Computed values

Compound & Symmetry & System & Theory & Remark & Result & observed \\
\hline
MnSnO4 & P2/c & - & r2SCAN+U+rVV10 & - & net magnetization 0.0 μB per atom & - \\
Cu2ZnSiSTe3 & Cm & cadmium incorporated on the zinc sublattice, 1/4 substitution & GGA-PBEsol & - & theoretical largest gap near EF 0.268 eV; theoretical energy gap between occupied and unoccupied states 0.268 eV & - \\
TlIn3S5 & C2/m & - & r2SCAN+rVV10 & - & net magnetization 0.0 μB per atom & - \\
BaAg8Se6 & R-3 & - & r2SCAN+rVV10 & - & average QTAIM atomic volume of Ag 19.4 Å3; average QTAIM atomic volume of Ba 27.4 Å3; average QTAIM atomic volume of Se 30.8 Å3 & - \\
lanthanum aluminum oxide (LaAlO3) & Imma & - & DD-r2SCANH & - & theoretical energy band gap 6.1 eV & LaAlO3 (R-3c): band gap = 5.6 eV (single crystal, optical measurement) \\
C6H8MnO4S2 & P21212 & - & r2SCAN+rVV10 & without LO-TO splitting & maximum zone-center phonon frequency (no LO-TO splitting) 3092 cm^-1 & - \\
SrPbHgCl6 & P-31c & - & r2SCAN+rVV10 & - & distance to the convex hull 77 meV/atom; cohesive energy (E_coh) 3.19 eV/atom; ρ_calc 4.42 g/cm³; DFT+SOC formation energy -1.630 eV/atom & - \\
silver isocyanate (AgOCN) & P2_1/m & (10-1) face, terminated by O over C, from the bulk band edges & r2SCAN+rVV10 & - & E_vac − E_VBM 6.0 eV & - \\
LuBi2O4Cl & P4/mmm & - & r²SCAN & - & distance to the convex hull 0.0 meV/atom; cohesive energy (E_coh) 4.90 eV/atom; ρ_calc 8.76 g/cm³; DFT+SOC formation energy -2.099 eV/atom & - \\
InBiTa2O8 & I-4 & constrained to the InBiV2O8 lattice & GGA-PBEsol & - & electron band mass 0.86 m0 & - \\
ZrPtSi & P6_3mc & - & GGA-PBEsol & - & c33 217.1 GPa; c44 91.60 GPa; Poisson's ratio (Voigt–Reuss–Hill average) 0.306; speed of sound (longitudinal, polycrystalline) 5.171 km s⁻¹; vt (polycrystal) 2.732 km s⁻¹; θD from elastic constants 355.1 K & - \\
Hf2ZrCo & P4/mmm & - & r²SCAN & - & nearest-neighbour Hf–Co distance 2.76 Å; nearest-neighbour Hf–Zr distance 3.15 Å & - \\